Calculated properties

Task: estimate the r2SCAN result for indium aluminum oxide (InAlO3) in R3c.
Answer: atomic volume 10 Å³/atom

Task: estimate the HSE06+D3(BJ) result for HfZrTiTe6 in P312.
Answer: atomic volume 27 Å³/atom

Task: estimate the r2SCAN result for Y3MgAg intermetallic in Cmcm.
Answer: atomic volume 27 Å³/atom

Q: What does r2SCAN give for Zr6NiBi2 intermetallic in P-62m?
A: The atomic volume is 22 Å³/atom.

Q: What does HSE06 give for SrCF in C2/m (-1.5% (001) biaxial strain)?
A: The atomic volume is 18 Å³/atom.

Q: What does vdW-DF-cx give for rubidium vanadium bromide (RbVBr6) in F-43m (+3% uniaxial deformation along [001])?
A: The atomic volume is 32 Å³/atom.

Q: What does PBEsol give for VNO in P2_1/c?
A: The atomic volume is 9 Å³/atom.

Task: estimate the r2SCAN result for Nb3O7F in Cm.
Answer: atomic volume 12 Å³/atom

Task: estimate the r2SCAN result for Cd3O2(SO4) in P-1.
Answer: atomic volume 14 Å³/atom

Q: What does r2SCAN give for PdAg3Au8 in P-1?
A: The atomic volume is 17 Å³/atom.

Task: estimate the MS2 result for cubic SiB6.
Answer: atomic volume 10 Å³/atom
As measured, it has a volume of 10.06 Å³/atom (diffraction).

Q: What does vdW-DF2 give for ZrTiSe2Te2 in P3m1?
A: The atomic volume is 30 Å³/atom.

Q: What does r2SCAN+rVV10 give for bismuth gold telluride (BiAuTe) in C2/c?
A: The atomic volume is 28 Å³/atom.

Q: What does HSE06+D3 give for gold bromide (AuBr) in P3_221?
A: The atomic volume is 28 Å³/atom.
In the lab, AuBr (I41/amd) shows a volume of 27.85 Å³/atom (diffraction).

Task: estimate the r2SCAN result for Sc3RhZn2 intermetallic in Cmmm.
Answer: atomic volume 18 Å³/atom

Task: estimate the r2SCAN result for copper indium telluride (Cu3InTe4) in P3m1.
Answer: atomic volume 28 Å³/atom

Task: estimate the r2SCAN result for Cs2OsO2F4 in C2/m (+1.2% uniaxial deformation along [001]).
Answer: atomic volume 19 Å³/atom

Task: estimate the r2SCAN result for MgHf12N6S12 in C2/m (spin polarisation off).
Answer: atomic volume 17 Å³/atom

Q: What does r2SCAN give for Ta2NbWAg2 in Cmmm?
A: The atomic volume is 18 Å³/atom.

Task: estimate the r2SCAN result for Ti4SbN2S in P-6m2.
Answer: atomic volume 13 Å³/atom

Q: What does r2SCAN give for Al4CSO3 in Cmc2_1?
A: The atomic volume is 13 Å³/atom.

Task: estimate the r2SCAN result for Ga4P3Bi in P-43m.
Answer: atomic volume 23 Å³/atom

Q: What does SevenNet-l3i5 (machine-learned potential) give for PbBiO2F in P2_1/m (+0.75% uniaxial deformation along [001])?
A: The atomic volume is 19 Å³/atom.

Q: What does r2SCAN give for In5N3PAs in R3m?
A: The atomic volume is 20 Å³/atom.